First-principles data

Compound & Space group & Theory & Mean atomic volume [Å^3/atom] & measured \\
\hline
CCl$_2$Yb$_2$ & No. 164 & r²SCAN & 21.6 & - \\
CsLu$_3$O$_5$ & No. 62 & r2SCANh & 16.8 & - \\
Li2BeAlH6 & P-3 & r²SCAN & 9.4 & - \\
RaMnSbAs & P4/nmm & r²SCAN & 29.5 & - \\
CsCl-type ruthenium monoaluminide & - & r²SCAN & 13.3 & volume 13.39 Å³/atom (diffraction) \\
Li2GeTeO6 & R3 & r²SCAN & 10.4 & - \\
LuOs$_2$V & No. 221 & r²SCAN & 15.8 & - \\
CuLi$_2$Sb & No. 216 & r²SCAN & 15.6 & - \\
B2 TiRu & Pm-3m & r²SCAN & 14.5 & volume 14.47 Å³/atom (diffraction) \\
As$_4$ScZr$_3$ & No. 123 & r²SCAN & 20.3 & - \\
CsLu$_5$Se$_8$ & No. 12 & r2SCAN+rVV10 & 28.2 & - \\
elemental silicon-I & - & PBE & 20.4 & volume 20.02 Å³/atom (298 K, diffraction) \\
CdCl$_4$O$_2$V$_2$ & No. 14 & r2SCAN+rVV10 & 19.6 & - \\
F$_3$H$_2$NZn$_2$ & No. 5 & r2SCAN+rVV10 & 9.7 & - \\
HoKS$_2$ & No. 194 & r2SCAN+rVV10 & 25.1 & HoKS2 (R-3m): volume 25.39 Å³/atom (303 K, diffraction) \\
BeC$_2$Li$_2$N$_4$ & No. 122 & HSE06 & 12.3 & - \\
FGaSr & No. 63 & r²SCAN & 21.8 & - \\
uranium diarsenide & No. 62 & r²SCAN & 22.2 & UAs2 (P4/nmm): volume 21.15 Å³/atom (diffraction) \\
MnHfF6 & Fm-3m & r²SCAN & 17.3 & - \\
face-centered cubic strontium & - & LDA & 48.6 & volume 56.32 Å³/atom (diffraction) \\
BNT & No. 1 & r²SCAN & 12.1 & - \\
La5Lu3Hf8O28 & Pm & r2SCANh & 13.3 & - \\
MoTa & No. 221 & SevenNet-l3i5 (machine-learned potential) & 16.9 & - \\
zirconium chloride & No. 14 & r2SCAN+D4 & 26.8 & ZrCl4 (P2/c): volume 27.82 Å³/atom (diffraction) \\